Crystal & Space group & Case & measured & Functional & Remark & Result \\
\hline
LaB₃O₆ & C2 & - & - & HSE06 & - & E_form -2.8 eV per atom \\
CaAlTeBr₃ & P3m1 & temperature: 300, carriers: holes, doping: 19 & - & derived from HSE06 and from r2SCAN's bands with HSE06's correction to the gap (with spin-orbit coupling) & - & computed fundamental gap including spin–orbit effects 3.23 eV \\
UPd₂Al₃ intermetallic & P6/mmm & - & - & GGA-PBE & - & cell volume per atom 18 A^3/atom \\
AuInSe₂ (gold indium selenide) & I4/mcm & using the TlInSe₂ cell parameters & - & r²SCAN & doubtful & electronic density of states near the Fermi level (within about 0.2 eV) 0.149 states/eV per atom \\
Cs₂Nb₃ReO₁₂ (cesium niobium rhenium oxide) & R3m & - & - & r²SCAN & - & cell volume per atom 16 A^3/atom \\
rhombohedral CrCl₃ & - & double counting: following, kelvin: 600 & CrCl3 (R-3): optical gap = 1.76 eV (single crystal, low-temperature absorbance) & PBEsol+DMFT at 600 K, paramagnetic & - & DMFT band gap in the paramagnetic phase 2.1 eV; maximum persistent local moment μ_loc (one Cartesian component, paramagnetic DMFT) 3.0 μB; maximum instantaneous local moment along a single axis (DMFT) 3.21 μB \\
TaBeB & P63/mmc & - & - & r²SCAN & - & cell volume per atom 10 A^3/atom \\
AgAuS (silver gold sulfide) & P2₁/m & - & AgAuS (petrovskaite): density = 9.44 g/cm³ (X-ray density) & r2SCAN+D4 & - & crystallographic density D_x 8.43 g cm⁻³; energy above the lowest-energy combination of other phases 41 meV per atom \\
CsSbB₂O₆ & Pna2₁ & - & - & r²SCAN & - & magnetic moment 0.0 μB/atom \\
KAl₂F₇ (potassium aluminum fluoride) & P4/mmm & - & - & r²SCAN & - & crystallographic density D_x 2.91 g cm⁻³; energy above the lowest-energy combination of other phases 58 meV per atom; energy of cohesion 5.10 eV per atom \\
Fe₂(PO₄)F₃ & Ima2 & - & - & GGA-PBE & - & maximum on-site magnetic moment 3.66 μB; μ_0M_s 0.00 T; FM stabilisation energy against the most favourable competing order -117.8 meV per magnetic atom \\
ZrSiC₂ & P3m1 & - & - & GGA-PBEsol & - & E_form 0.0 eV per atom \\